compound  space group  system  observed  theory  volume per atom [A^3/atom]
AgEuP  P63/mmc, #194  -  volume = 22.46 Å³/atom (diffraction)  r2SCAN  22.1
Ag3CuAl2  Pm  -  -  r2SCAN  15.5
Mg2CrNb2O8  P21/c  -  -  r²SCAN+U  11.2
InPd4Y2Ge3  P-4m2, #115  -  -  r2SCAN  19.0
Sn4TeBr6  R3, #146  -  -  r²SCAN+rVV10  35.0
NbSbO5  C2/c, #15  -  -  r2SCAN  12.2
Mg3Sc2Ge  Pm, #6  -  -  PET-OMat-S (machine-learned potential)  21.3
SrAl  R-3m  -  -  HSE06  37.1
Cu4Au4Ge  I4/mmm  -  -  r2SCAN  15.0
Pd2SrAs2  P4/mmm, #123  -  -  r2SCAN  20.2
Ca2NI  R-3m  -  -  r²SCAN+rVV10  22.4
In2SrBa2As2P2  Cm, #8  -  -  r2SCAN  29.4
KPt4Ga4  I422  -  -  r2SCAN  19.9
monoclinic Ag2CO3  -  +0.75% uniaxial strain along [100]  unstrained Ag2CO3 (P21/m): volume = 12.57 Å³/atom (diffraction)  LAK  13.3
fergusonite NbYO4  C2/c, #15  -  volume = 12.36 Å³/atom (diffraction)  r2SCAN  12.3
Zn2ScCa  P4/mmm, #123  -  -  r2SCAN  21.1
Ga5Au7La  Imm2, #44  -  -  r2SCAN  18.3
Sr2IrPtSi2  P-4m2  -  -  PET-MAD-S 1.6 (machine-learned potential)  25.7
NbYbEu2O6  P21/c, #14  -  -  r2SCAN  13.7
VCrC  P21212  -  -  PBEsol  10.0
Co4ErB4  P42/nmc, #137  -  -  r2SCAN  9.5
Bi3Ga3Au4  P3m1, #156  -0.5% biaxial strain in the (0001) plane  -  PBEsol  22.9
Co12DyB6  R-3m, #166  -  -  r2SCAN  9.7
Cr2Ce5S12  C2/m, #12  -  -  r2SCAN  23.4